First-principles data

Within DFT-r2SCAN, Ti2Nb2Co (I4/mmm, tetragonal) is found to have a magnetic moment per atom of 0.00 Bohr magnetons per atom.

NbMo2CrN2 (P4mm, tetragonal) (ε_biax = +3% in the (001) plane, all other strains zero) was studied in DFT-r2SCAN (remark: doubtful), where its magnetic moment per atom equals 0.41 Bohr magnetons per atom.

Within DFT-r2SCAN, Ta2W3Sn2 (I4/mmm, tetragonal) is found to have a magnetic moment per atom of 0.00 Bohr magnetons per atom.

Within DFT-PBEsol, Rh4Co4Hg4Al3Ga (P-43m) (at 6 GPa) is found to have a magnetic moment per atom of 0.04 Bohr magnetons per atom.

Co2PtNi (I4/mmm) was studied in AM05+SOC, where its magnetic moment per atom equals 1.13 Bohr magnetons per atom.

RbMnP3O9 (R3, rhombohedral) was studied in r2SCAN+U, where its magnetic moment per atom equals 0.00 Bohr magnetons per atom.

Within DFT-PBEsol, MoCo3 (R-3m, rhombohedral) is found to have a magnetic moment per atom of 0.15 Bohr magnetons per atom.

Within r2SCAN+U, ferroferric oxide (Fe3O4) (P2/m, monoclinic) is found to have a magnetic moment per atom of 0.00 Bohr magnetons per atom. In experiments on Fe3O4 (magnetite, Fd-3m), the saturation moment per atom is 0.581 μB.

Within r2SCAN+rVV10, HgPaCl4 (Imma, orthorhombic) is found to have a magnetic moment per atom of 0.17 Bohr magnetons per atom.

L21 MnCo2Al (+2.4% (111) biaxial strain) was studied in DFT-r2SCAN, where its magnetic moment per atom equals 1.06 Bohr magnetons per atom. In the lab, unstrained MnCo2Al (Fm-3m) shows a saturation moment per atom of 1.002 μB (polycrystal, 4.2 K, magnetisation at 70 kOe).

ScNbFe2CoSi (Cmc21) was studied in revTPSS, where its magnetic moment per atom equals 0.00 Bohr magnetons per atom.

Within r2SCAN+rVV10, VSbSe (C2/m, monoclinic) is found to have a magnetic moment per atom of 0.00 Bohr magnetons per atom.

Within r2SCAN+rVV10, Cs2PbUS4 (P2/m, monoclinic) is found to have a magnetic moment per atom of 0.00 Bohr magnetons per atom.

Within r2SCAN+U+rVV10, RbFe2PdCl8 (C2/m) is found to have a magnetic moment per atom of 0.00 Bohr magnetons per atom.

A thin film exposing the (110) face of MnNi2Al3 (roughly 8 angstroms thick) was studied in HSEsol, where its magnetic moment per atom equals 0.52 Bohr magnetons per atom.

Within DFT-r2SCAN, NiPd3 (Pmm2, orthorhombic) is found to have a magnetic moment per atom of 0.48 Bohr magnetons per atom.

Within DFT-r2SCAN, Cd2In2O5 (R3m) is found to have a magnetic moment per atom of 0.00 Bohr magnetons per atom.

Cr2Ni3Pt3 (Fmmm, orthorhombic) was studied in DFT-PBEsol, where its magnetic moment per atom equals 0.57 Bohr magnetons per atom.

Within DFT-r2SCAN, La2IrO6 (P21/c) is found to have a magnetic moment per atom of 0.00 Bohr magnetons per atom.

Sc2Ni7 (P6_3/mmc, hexagonal) was studied in DFT-r2SCAN, where its magnetic moment per atom equals 0.20 Bohr magnetons per atom.

Within DFT-HSE06, SrCoCuZn (R3m) is found to have a magnetic moment per atom of 0.45 Bohr magnetons per atom.

Within DFT-HSE06, Bi2O3 (P-421c) is found to have a magnetic moment per atom of 0.00 Bohr magnetons per atom.

Mo2Co21B6 (Fm-3m, cubic) was studied in DFT-r2SCAN, where its magnetic moment per atom equals 0.86 Bohr magnetons per atom.

Within r2SCAN+rVV10, RbCdPuSe3 (Cmcm, orthorhombic) is found to have a magnetic moment per atom of 0.00 Bohr magnetons per atom.

cesium hexafluorouranate(V) (CsUF6) (R-3, rhombohedral) was studied in r2SCAN+U, where its magnetic moment per atom equals 0.12 Bohr magnetons per atom.

Sr7Sn10As12 (P-1) was studied in r2SCAN+rVV10, where its magnetic moment per atom equals 0.00 Bohr magnetons per atom.

CeRu4P12 (Im-3) was studied in revPBE, where its magnetic moment per atom equals 0.00 Bohr magnetons per atom.

Within DFT-r2SCAN, UIrGe (Pnma, orthorhombic) is found to have a magnetic moment per atom of 0.00 Bohr magnetons per atom.

FePtNi4 (C2/m, monoclinic) was studied in OFR2, where its magnetic moment per atom equals 0.97 Bohr magnetons per atom.

Ag2Ge5O8 (P2_1/c, monoclinic) was studied in DFT-r2SCAN, where its magnetic moment per atom equals 0.00 Bohr magnetons per atom.

Within r2SCAN+rVV10, Ta2VSnSe8 (P3m1, trigonal) (-3% axial strain along [11-20] at fixed cross-section) is found to have a magnetic moment per atom of 0.10 Bohr magnetons per atom.

Li5Fe3Sb2O10 (P1, triclinic) was studied in r2SCAN+U (remark: the magnetic order is undecided), where its magnetic moment per atom equals 0.20 Bohr magnetons per atom.